Simulation summary

HSE06 hybrid DFT predicts that Tl2Pb2Te3 in I2_13 has a computed band gap of 1.06 eV.

HSE06+D3 predicts that AsSBr in Ama2 has a computed band gap of 2.57 eV. Experimentally, AsSBr (phase not stated) has an optical gap of 2.67 eV (absorption edge).

GW (G0W0 from PBE) predicts that Y2InN3 in P-3m1 has a computed band gap of 1.92 eV.

GGA-PBE gives K2SO4 in C2/m a computed band gap of 4.79 eV.

RPBE predicts that TiN (uniaxial strain ∥ [111]: -1%) has a computed band gap of 0.00 eV. In the lab, unstrained TiN (rock-salt (B1), Fm-3m) shows a band gap of 0 eV (a metal, no gap).

HSE03 gives rock-salt SrTe in Fm-3m a computed band gap of 2.20 eV. When it is measured, the smallest direct gap is 3.6 eV (optical spectroscopy).

HSE06 hybrid DFT gives KSiBO4 in R3 a computed band gap of 7.15 eV.

r2SCAN meta-GGA predicts that TaVO5 in Pnma has a computed band gap of 2.56 eV.

r2SCAN meta-GGA predicts that AgZnPO4 in I-4 has a computed band gap of 2.17 eV.

HSE06 hybrid DFT gives SrBi2O4 in I4/mmm a computed band gap of 1.44 eV.

HSE06 hybrid DFT predicts that 1T-ZrSe2 in P-3m1 has a computed band gap of 0.96 eV. In the lab, ZrSe2 (P-3m1) shows a band gap of 1.12 eV (single crystal, optical absorption).

HSE06 hybrid DFT predicts that BaSnS2 in P2_1/c has a computed band gap of 2.54 eV. When it is measured, the band gap is 2.4 eV (monoclinic).

GGA-PBE gives Mg3N in P6_3/mmc a computed band gap of 0.00 eV.

DD-r2SCANH predicts that Na3Si5B3O16 in P2_1 has a computed band gap of 9.87 eV.

HSE06 hybrid DFT gives Li5Si in P6/mmm a computed band gap of 0.00 eV.

DD-r2SCANH with spin-orbit coupling predicts that RbF2 in I4/mmm has a computed band gap of 4.36 eV.